compound, symmetry, system, theory, remark, result, experiment
Au2SiS3, Cmc21, -, r²SCAN+D3(BJ)-ATM, -, lowest optical-branch frequency at the BZ center (negative for an imaginary mode) 35.90 cm-1; direction-averaged optical dielectric constant 6.235; static refractive index n(0) averaged over directions 2.497, -
pyrochlore Ir2Ca2O7, -, -, r2SCAN, -, ⟨q_Bader⟩(Ca) 1.60 e; ⟨q_Bader⟩(Ir) 2.10 e; ⟨q_Bader⟩(O) -1.06 e, -
BaAg2SiTeSe3, Cm, -, r²SCAN+rVV10, -, "∂E_g/∂p -30.7 meV/GPa; theoretical slope of E_g versus the natural logarithm of volume 1.23 eV; theoretical direct band gap deformation potential ∂E_g,dir/∂ln V 3.48 eV; bulk modulus −V(∂P/∂V) 40.1 GPa", -
Al10Mn2Zr, Cmcm, -, r2SCAN, -, V/N 15 A^3/atom, -
Ti3NaCs2F12, R-3m, -, r²SCAN+U shifted to the HSE06 gap, -, long-wavelength refractive index 1.48; ε_∞ 2.20; real part of the complex refractive index at 589 nm 1.49; birefringence Δn at long wavelengths 0.048; birefringence at 589 nm 0.050; reciprocal dispersive power 61, -
Zn2Ca3P4, C2/m, at a temperature of 300 K, r2SCAN, -, force from third-order IFCs as % of that from second-order IFCs at classical thermal displacements 21; percentage contribution of four-phonon processes to the scattering of heat-carrying phonons 6; percentage contribution of tunneling to thermal conductivity 5, -
Bi6TeO12, R-3, "interstitial Te, in the growth that favours it most", r²SCAN+rVV10 with HSE06 band edges, further charges may be stable, "defect formation energy ΔH_D,q (q = +6, E_F = E_V) -5.35 eV; defect formation energy ΔH_D,q (q = +5, E_F = E_V) -3.30 eV; defect formation energy ΔH_D,q (q = +4, E_F = E_V) -2.56 eV; defect formation energy ΔH_D,q (q = +2, E_F = E_V) 0.76 eV", -
2D heterostructure MoSe2/MoSi2N4, -, -, r²SCAN+rVV10, -, interlayer binding energy per unit area 18.88 meV/Å^2; interlayer separation 3.393 Å; dipole-induced potential step at the interface 0.146 eV, -
C24H18N6, P-1, pressurized to 1 GPa, r²SCAN+D3(BJ), -, lattice constant a 6.542 Å; cell length b 8.233 Å; mass density 1.496 g/cc; mean nearest-neighbour (NN) spacing 1.154 Å; minimum first-shell coordination distance d_min of C 1.080 Å; longest C–neighbour distance in the first coordination sphere 1.489 Å, "C24H18N6 (P-1): a = 6.899, b = 8.655, c = 9.67 Å (single crystal, 298 K, single-crystal X-ray diffraction, on the paper's own axes)"
Pd4TiHf2P4, Pm, -, r2SCAN, -, P 3p orbital occupancy per atom 3.8; barycentre of the filled part of the P 3p band referenced to the Fermi energy -4.43 eV, -
BaIn2PaBr8, P2/m, -, r²SCAN+rVV10, -, m_e* 16.00 m_e, -
WTaSi4, P4/mmm, "(110) surface plane, t_film = 4.6 Å", r2SCAN, -, E_vac − E_F 4.4 eV, -
C8H17Cl4N3O4Sn, Ima2, -, r²SCAN+rVV10, -, Cl 3p orbital occupancy per atom 5.5; occupied Cl 3p band centre relative to the VBM -1.19 eV, -
Rh5MgCa2Si2, P4/mbm, -, r2SCAN, -, imaginary part of the interband dielectric function at 0.5 eV 54; imaginary part of the interband dielectric function at 0.75 eV 49; imaginary part of the interband dielectric function at 1 eV 30; imaginary part of the interband dielectric function at 1.25 eV 20; imaginary part of the interband dielectric function at 1.5 eV 20; imaginary part of the interband dielectric function at 2 eV 16, -
SrCdSn2Cl8, P-1, -, r²SCAN+rVV10, -, formation energy -1.6 eV per atom, -
β-gallium(III) oxide, C2/m, beryllium-lithium pair (Be_Ga–Li_Ga), HSE06, the host may rearrange around Be_Ga–Li_Ga(+1), (+/0) donor level above the valence band 1.14 eV; donor ionization energy (+/0) 3.05 eV, -
Sr2CaTe3, P-3m1, -, r²SCAN+rVV10 and r²SCAN, -, position of the strongest infrared absorption band 150 cm-1; absolute infrared intensity of the most intense band 520 km/mol; ΣI_IR 1159 km/mol; maximum polar LO phonon wavenumber 213 cm-1, -
HfO2, Pca21, Nb on Hf's site, HSE06, -, (+/0) donor level above the valence band 3.59 eV; donor ionization energy (+/0) 2.49 eV; acceptor ionization energy (0/−) 4.20 eV; (0/−) acceptor level below the conduction band 1.88 eV; (−/3−) transition level above the valence band 5.56 eV; (−/3−) transition level below the conduction band 0.52 eV, -
Al3PdBa, Cmcm, -, r2SCAN, -, "absorption cross section per particle volume (C_abs/V) for a small sphere immersed in water, 400 to 700 nm 22 μm²/μm³; absorption cross section per particle volume (C_abs/V) for a small sphere immersed in water, 700 to 1350 nm 5.3 μm²/μm³", -
Ti2AlRbO6, C2/c, -, r2SCAN, -, hull distance 65 meV per atom; energy of cohesion 6.17 eV per atom; mass density 3.29 g/cc, -
Na2CeSbSe4, P2/m, -, r²SCAN+rVV10 shifted to the HSE06 gap, -, long-wavelength refractive index 2.60; ε_∞ 6.74; real part of the complex refractive index at 589 nm 2.81; birefringence Δn at long wavelengths 0.224; birefringence at 589 nm 0.330; optical absorption edge at 1 μm⁻¹ (direct transitions only) 2.32 eV, -
CoPSe, Pmn21, -, r2SCAN, -, theoretical band gap 0.0 eV, -
La3Sr2Si7, P-62m, -, r2SCAN, -, elastic constant C11 119 GPa; elastic constant C12 37.7 GPa; elastic constant C13 46.3 GPa; elastic constant C33 83.4 GPa; elastic constant C44 28.2 GPa, -
Au2Cs6OCl2, C2/m, -, r²SCAN+rVV10, -, theoretical band gap 1.8 eV, -
PbSiC, P-3m1, -, PET-OMat-S (machine-learned potential), -, lowest optical-branch frequency at the BZ center (negative for an imaginary mode) -37.03 cm-1, -
RbH2PO3S, Cm, -, r2SCAN, -, DOS effective mass m_d* of the conduction band 0.45 m_e; 300 K effective density of conduction-band states N_C 7.5e+18 cm⁻³; E_CB2 − E_CB1 1.41 eV; effective mass (holes) 8.5 m_e; valence-band density-of-states effective mass 13 m_e; N_V (300 K) 1.2e+21 cm⁻³, -
AgCuCa, P-6m2, -, r2SCAN, -, unscreened Drude ħω_p 6.05 eV; minimum unscreened ħω_p over polarizations 5.03 eV; lowest plasmon energy 7.99 eV; plasmonic FOM (−Re ε/Im ε) at 633 nm 0.90; absorptance averaged over the solar spectrum in the opaque limit 31 %; luminous transmittance T_lum for a 10 nm thin film 39 %, -
Ag7Te3S, Cm, -, "Meep, on r²SCAN+rVV10", -, WGP extinction ratio at λ = 365 nm 24.7 dB; wire grid polariser transmission at 365 nm 67 %, -
Rb2Sn2O3, R-3m, -, r2SCAN, -, root-mean-square displacement of Rb along one axis at 298 K 0.134 Å; root-mean-square displacement of Sn along one axis at 298 K 0.103 Å; root-mean-square displacement of O along one axis at 298 K 0.153 Å, -
Al11RuY, C2/m, -, r2SCAN, -, reflectivity (450 nm) 67 %; reflectivity (550 nm) 67 %; reflectivity (633 nm) 69 %; reflectivity (650 nm) 70 %, -
CsU2O6, Imma, -, r²SCAN+U, -, V_zz(Cs) 0.122 ×10²¹ V/m²; asymmetry parameter η of the Cs EFG tensor 0.35; absolute value of the nuclear quadrupole coupling constant of cesium 0.010 MHz; highest Cs NQR frequency 0.002 MHz, -
Na10Be4Si4O17, P-43m, -, r2SCAN, -, hull distance 3 meV per atom; energy of cohesion 5.25 eV per atom; mass density 2.83 g/cc, -